monoclinic Hg₅Tl₂Te (space group Cm, no. 8) | DFT-r2SCAN | Hg 5d orbital occupancy per atom 10 | centre of gravity of the occupied Hg 5d states with respect to the Fermi energy -7.18 eV | Tl 6s orbital occupancy per atom 1.9 | centre of gravity of the occupied Tl 6s states with respect to the Fermi energy -5.94 eV | Tl 6p orbital occupancy per atom 1.6 | centre of gravity of the occupied Tl 6p states with respect to the Fermi energy -3.52 eV
orthorhombic MoNiB (space group Pnma, no. 62) | DFT-r2SCAN | ΔHf -0.40 eV atom⁻¹
parkerite-type Ni₃Bi₂S₂ | DFT-r2SCAN | volume 18.4 Å³/atom; vs expt.: volume = 18.28 Å³/atom (diffraction)
orthorhombic NaAcPb₂SeS₃ (space group Imm2, no. 44) | DFT-HSE06 | mean Se–neighbor distance (6 nearest neighbors) 3.037 Å
orthorhombic HfGe (space group Pnma, no. 62) | DFT-r2SCAN | density of states at the Fermi level 0.17 per eV per atom
tetragonal NdAuIn₃ (space group I4mm, no. 107) | PET-OMat-S (machine-learned potential) | lowest optical-branch frequency at the BZ center (negative for an imaginary mode) 19.12 cm⁻¹
trigonal Sr₃NiRu₂O₉ (space group P-3m1, no. 164) | DFT-HSE06 | computed Eg (direct) 2.49 eV
MgNiSnO4 (space group Imma), (101) surface, ending in half a plane of Ni over Mg | r²SCAN+U | surface energy σ 1.52 J m-2
tetragonal FrRbAu₄P₂ (space group I-4m2, no. 119) | r²SCAN+rVV10 | E above hull 16 meV per atom | calculated density 7.45 g/cm³ | energy of formation including the spin-orbit interaction -0.392 eV atom⁻¹
rhombohedral Ba₂Sr(PO₄)₂ (space group R-3m, no. 166), electrons as charge carriers | HSE06 + SOC | Seebeck coefficient (1e+18 cm⁻³ doping, 300 K) -620 μV/K | Seebeck coefficient (1e+19 cm⁻³ doping, 300 K) -421 μV/K | Seebeck coefficient (1e+20 cm⁻³ doping, 300 K) -226 μV/K | Seebeck coefficient (1e+21 cm⁻³ doping, 300 K) -65 μV/K
AlSe (space group P63mc) | r²SCAN+rVV10 | DOS effective mass md* of the conduction band 1.4 m_0 | effective density of states at the conduction band edge at room temperature 4e+19 per cm³ | energy offset of the second conduction band from the first 0.00 eV | hole effective mass 0.55 m_0 | valence band DOS mass 1.5 m_0 | hole effective density of states (Nv) at room temperature 4.8e+19 per cm³
PbUO4 (space group Pbcm) | r²SCAN + SOC | σ/τ (undoped, 900 K) 0.0027 ×10¹⁸ per Ω m s